FeS2 (pyrite, Pa-3, Z = 4, natural mineral, XRD Rietveld) | lab-measured | volume of the unit cell 160 Å³
Th2CoB10 (Pbam, 26 atoms per cell, single crystal, single-crystal X-ray diffraction) | lab-measured | volume of the unit cell 264.3 Å³
PtAs2 (pyrite, Pa-3, Z = 4) | lab-measured | volume of the unit cell 212.4 Å³
Ni (fcc, Fm-3m, 4 atoms per cell, 298 K) | lab-measured | volume of the unit cell 42.88 Å³
MnSi (B20, P213, Z = 4, polycrystal, XRD Rietveld refinement) | lab-measured | volume of the unit cell 94.76 Å³
U3Sb4 (Th3P4 type, I-43d, Z = 4) | lab-measured | volume of the unit cell 752.3 Å³
TbSi2Rh2 (I4/mmm, Z = 2, diffraction) | lab-measured | volume of the unit cell 162.2 Å³
Cu3B2O6 (P-1, Z = 2, diffraction) | lab-measured | volume of the unit cell 225.5 Å³
Ta2Se (P4/nmm, Z = 2) | lab-measured | volume of the unit cell 112 Å³
Pb3O4 (tetragonal, P42/mbc, Z = 4) | lab-measured | volume of the unit cell 510 Å³
Mn3O4 (I41/amd, Z = 4, diffraction) | lab-measured | volume of the unit cell 314.1 Å³
Th3Al2 (U3Si2 type, P4/mbm, 10 atoms per cell) | lab-measured | volume of the unit cell 278.4 Å³